DFT results

r2SCAN meta-GGA run on Ba₃Mg₄Zn₄ (space group Immm, #71) finished: E above hull = 56 meV atom⁻¹, atomization energy per atom = 1.83 eV atom⁻¹, total density of states (TDOS) at E_F = 0.72 per eV per atom, unrenormalised electronic heat capacity coefficient = 18.6 mJ/(mol K²), mass density = 4.10 g/cm^3
r2SCAN meta-GGA run on BaMg(CO3)2 (space group R-3c) finished: phonon entropy at 50 K = 21 J/(mol K), phonon entropy at 100 K = 63 J/(mol K), phonon entropy at 200 K = 136 J/(mol K), phonon entropy at 298 K = 194 J/(mol K), phonon entropy at 600 K = 322 J/(mol K), phonon entropy at 1000 K = 434 J/(mol K)
r2SCAN meta-GGA run on Ti4Ta2Ge3C3 (space group C2/c) finished: E above hull = 0.0 meV atom⁻¹, atomization energy per atom = 6.55 eV atom⁻¹, total density of states (TDOS) at E_F = 0.38 per eV per atom, unrenormalised electronic heat capacity coefficient = 10.8 mJ/(mol K²), mass density = 8.27 g/cm^3, DFT+SOC formation energy = -0.791 eV atom⁻¹
r2SCAN+rVV10 run on CaPSn (space group P4/nmm, #129) finished: E above hull = 0.0 meV atom⁻¹, atomization energy per atom = 3.95 eV atom⁻¹, total density of states (TDOS) at E_F = 0.23 per eV per atom, unrenormalised electronic heat capacity coefficient = 1.62 mJ/(mol K²), mass density = 4.15 g/cm^3, DFT+SOC formation energy = -0.872 eV atom⁻¹
r2SCAN meta-GGA run on B₁₀Ca₂Co (space group Pbam, #55) finished: E above hull = 19 meV atom⁻¹, atomization energy per atom = 5.88 eV atom⁻¹, total density of states (TDOS) at E_F = 0.05 per eV per atom, unrenormalised electronic heat capacity coefficient = 1.4 mJ/(mol K²), mass density = 3.16 g/cm^3
r2SCAN+rVV10 run on BaIn₂Te₄ (space group P4/nbm, #125) finished: isochoric heat capacity C_V at T = 50 K = 98.7 J/(mol K), isochoric heat capacity C_V at T = 100 K = 144.9 J/(mol K), isochoric heat capacity C_V at T = 200 K = 165.9 J/(mol K), isochoric heat capacity C_V at T = 298 K = 170.8 J/(mol K), isochoric heat capacity C_V at T = 600 K = 173.6 J/(mol K), isochoric heat capacity C_V at T = 1000 K = 174.3 J/(mol K)
PBEsol+DMFT run on Ge₂MgRu₂ (space group I4/mmm, #139) finished: Sommerfeld constant = 2.430 mJ/(mol K²)
r2SCAN+rVV10 run on amorphous hafnium lanthanum zirconium oxynitride (Hf₀.₅₃La₀.₃₈Zr₀.₀₉O₀.₉₈₂N₀.₅₅₂) (remark: a learned potential made the glass) finished: vibrational entropy S_vib at room temperature = 2.77 k_B per atom, E_ZPE = 60.4 meV atom⁻¹
PBEsol+DMFT run on C₂GeSnV₂ (space group P3m1, #156) finished: Sommerfeld constant = 43.722 mJ/(mol K²)
r2SCAN meta-GGA run on CuHoSi (space group P6₃/mmc, #194) finished: E above hull = 0.0 meV atom⁻¹, total density of states (TDOS) at E_F = 0.36 per eV per atom, unrenormalised electronic heat capacity coefficient = 2.55 mJ/(mol K²), mass density = 7.82 g/cm^3
r2SCAN, harmonic run on Al₂N₆W₃ (space group Cm, #8) finished: upper bound over lower bound of the lowest forbidden phonon frequency range (DFT-r2SCAN, 1 if there is none) = 1, zero-point energy E_ZP from r2SCAN phonons = 86.8 meV atom⁻¹, lattice vibrational entropy (r2SCAN, T = 298 K) = 143 J/(mol K)
r2SCAN meta-GGA run on Al₃Hf₃Ni₂Pd (space group P-62m, #189) finished: E above hull = 18 meV atom⁻¹, atomization energy per atom = 5.50 eV atom⁻¹, total density of states (TDOS) at E_F = 0.36 per eV per atom, unrenormalised electronic heat capacity coefficient = 7.56 mJ/(mol K²), mass density = 9.63 g/cm^3, DFT+SOC formation energy = -0.689 eV atom⁻¹
harmonic phonons (r2SCAN+U, with PBEsol+U's Born charges) run on VO₂ (vanadium dioxide) (space group Pmn2₁, #31) finished: r2SCAN+U top-to-bottom frequency ratio of the first phonon gap (1 if gapless) = 1.02, r2SCAN+U ZPE = 71.6 meV atom⁻¹, vibrational contribution to the entropy at T = 298 K from r2SCAN with a Hubbard U correction = 48.3 J/(mol K), r2SCAN+U harmonic constant-volume heat capacity at 298 K = 55.8 J/(mol K); vs experiment: V2O4 (α, P21/c): heat capacity = 27.96 cal/(mol K) (298 K); VO2 (II): standard entropy = 51.57 J/(mol K) (298 K)
r2SCAN meta-GGA run on C₂Ca₂I (space group P-1, #2) finished: E above hull = 37 meV atom⁻¹, atomization energy per atom = 4.84 eV atom⁻¹, total density of states (TDOS) at E_F = 0.24 per eV per atom, unrenormalised electronic heat capacity coefficient = 2.85 mJ/(mol K²), mass density = 3.39 g/cm^3, DFT+SOC formation energy = -0.703 eV atom⁻¹
r2SCAN+rVV10 run on AsLa₈Sb₃Te₄ (space group R-3m, #166) finished: E above hull = 8 meV atom⁻¹, atomization energy per atom = 5.22 eV atom⁻¹, total density of states (TDOS) at E_F = 0.42 per eV per atom, unrenormalised electronic heat capacity coefficient = 16.0 mJ/(mol K²), mass density = 6.36 g/cm^3, DFT+SOC formation energy = -1.760 eV atom⁻¹
r2SCAN meta-GGA run on ZrNbAu (space group P4/nmm) finished: E above hull = 26 meV atom⁻¹, atomization energy per atom = 5.55 eV atom⁻¹, total density of states (TDOS) at E_F = 0.80 per eV per atom, unrenormalised electronic heat capacity coefficient = 5.67 mJ/(mol K²), mass density = 10.97 g/cm^3, DFT+SOC formation energy = -0.388 eV atom⁻¹
r2SCAN meta-GGA run on AlGaPtSc (space group Cmc2₁, #36) finished: E above hull = 26 meV atom⁻¹, atomization energy per atom = 5.04 eV atom⁻¹, total density of states (TDOS) at E_F = 0.34 per eV per atom, unrenormalised electronic heat capacity coefficient = 3.24 mJ/(mol K²), mass density = 8.21 g/cm^3, DFT+SOC formation energy = -0.999 eV atom⁻¹
PET-OMAD-S (machine-learned potential) run on chalcopyrite lithium gallium telluride (LiGaTe2) finished: mean linear thermal expansivity at room temperature = 16.65 ppm/K, Grüneisen coefficient at a temperature of 300 K = 1.053, isobaric heat capacity at room temperature = 94.40 J/(mol K), entropy at 298.15 K = 154.08 J/(mol K); vs experiment: linear thermal expansion coefficient = 9.8 10⁻⁶/K (chalcopyrite, 303 to 563 K, variable-temperature powder XRD)
r2SCAN+rVV10 run on Sb₂Te₃ (antimony(III) telluride) (space group C2/m, #12) finished: isochoric heat capacity C_V at T = 50 K = 73.5 J/(mol K), isochoric heat capacity C_V at T = 100 K = 106.0 J/(mol K), isochoric heat capacity C_V at T = 200 K = 119.5 J/(mol K), isochoric heat capacity C_V at T = 298 K = 122.5 J/(mol K), isochoric heat capacity C_V at T = 600 K = 124.0 J/(mol K), isochoric heat capacity C_V at T = 1000 K = 124.5 J/(mol K); vs experiment: Sb2Te3 (R-3m): heat capacity = 30.767 cal/(mol K) (298 K)
r2SCAN meta-GGA run on GaNbRhRu (space group I-4m2, #119) finished: E above hull = 55 meV atom⁻¹, atomization energy per atom = 5.83 eV atom⁻¹, total density of states (TDOS) at E_F = 0.29 per eV per atom, unrenormalised electronic heat capacity coefficient = 2.76 mJ/(mol K²), mass density = 10.34 g/cm^3
PBEsol+DMFT run on β-divanadium hydride (V2H) (space group C2/m, #12) finished: Sommerfeld constant = 6.699 mJ/(mol K²); vs experiment: VH0.5 (alloy): Sommerfeld coefficient = 4.54 mJ/(mol K²)
r2SCAN meta-GGA run on In₃Ir₂Sr₃ (space group C2/m, #12) finished: E above hull = 53 meV atom⁻¹, atomization energy per atom = 3.82 eV atom⁻¹, total density of states (TDOS) at E_F = 0.42 per eV per atom, unrenormalised electronic heat capacity coefficient = 7.92 mJ/(mol K²), mass density = 7.26 g/cm^3, DFT+SOC formation energy = -0.459 eV atom⁻¹
r2SCAN+rVV10 run on S₂Sc₂Te (space group Immm, #71) finished: phonon entropy at 50 K = 19.5 J/(mol K), phonon entropy at 100 K = 52.5 J/(mol K), phonon entropy at 200 K = 113.5 J/(mol K), phonon entropy at 298 K = 157.0 J/(mol K), phonon entropy at 600 K = 240.5 J/(mol K), phonon entropy at 1000 K = 303.0 J/(mol K)
r2SCAN meta-GGA run on La₂Pt₉Y (space group R-3m, #166) finished: E above hull = 65 meV atom⁻¹, atomization energy per atom = 6.23 eV atom⁻¹, total density of states (TDOS) at E_F = 0.84 per eV per atom, unrenormalised electronic heat capacity coefficient = 23.6 mJ/(mol K²), mass density = 15.43 g/cm^3, DFT+SOC formation energy = -0.944 eV atom⁻¹
PBEsol+DMFT run on As₂BaFe₄P₂Sr (space group Amm2, #38) finished: Sommerfeld constant = 20.77 mJ/(mol K²)
r2SCAN meta-GGA run on Ge₃La₁₀Sn₃ (space group P-62m, #189) finished: E above hull = 54 meV atom⁻¹, atomization energy per atom = 4.60 eV atom⁻¹, total density of states (TDOS) at E_F = 0.68 per eV per atom, unrenormalised electronic heat capacity coefficient = 25.6 mJ/(mol K²), mass density = 6.27 g/cm^3, DFT+SOC formation energy = -0.810 eV atom⁻¹
r2SCAN meta-GGA run on FeNi₄Y (space group Cmmm, #65) finished: E above hull = 0.0 meV atom⁻¹, atomization energy per atom = 4.85 eV atom⁻¹, total density of states (TDOS) at E_F = 0.49 per eV per atom, unrenormalised electronic heat capacity coefficient = 6.90 mJ/(mol K²), mass density = 7.71 g/cm^3
r2SCAN+rVV10 run on La6PtBi2 (space group P-62m) finished: E above hull = 35 meV atom⁻¹, atomization energy per atom = 4.95 eV atom⁻¹, total density of states (TDOS) at E_F = 0.69 per eV per atom, unrenormalised electronic heat capacity coefficient = 14.67 mJ/(mol K²), mass density = 8.27 g/cm^3, DFT+SOC formation energy = -0.868 eV atom⁻¹
r2SCAN meta-GGA run on Al₇Cu₅Sr (space group Imm2, #44) finished: E above hull = 46 meV atom⁻¹, atomization energy per atom = 3.84 eV atom⁻¹, total density of states (TDOS) at E_F = 0.23 per eV per atom, unrenormalised electronic heat capacity coefficient = 7.2 mJ/(mol K²), mass density = 5.01 g/cm^3
r2SCAN+U run on Mn3OF5 (space group P-1) finished: E above hull = 39 meV atom⁻¹, total density of states (TDOS) at E_F = 0.15 per eV per atom, unrenormalised electronic heat capacity coefficient = 3.24 mJ/(mol K²), mass density = 4.12 g/cm^3
r2SCAN meta-GGA run on yttrium aluminium monoclinic (Y₄Al₂O₉) finished: phonon entropy at 50 K = 15 J/(mol K), phonon entropy at 100 K = 63 J/(mol K), phonon entropy at 200 K = 178 J/(mol K), phonon entropy at 298 K = 279 J/(mol K), phonon entropy at 600 K = 499 J/(mol K), phonon entropy at 1000 K = 681 J/(mol K)
r2SCAN meta-GGA run on F₆InZn (space group R-3, #148) finished: phonon entropy at 100 K = 64.8 J/(mol K), phonon entropy at 200 K = 148.8 J/(mol K), phonon entropy at 298 K = 213.6 J/(mol K), phonon entropy at 600 K = 342.4 J/(mol K), phonon entropy at 1000 K = 442.4 J/(mol K)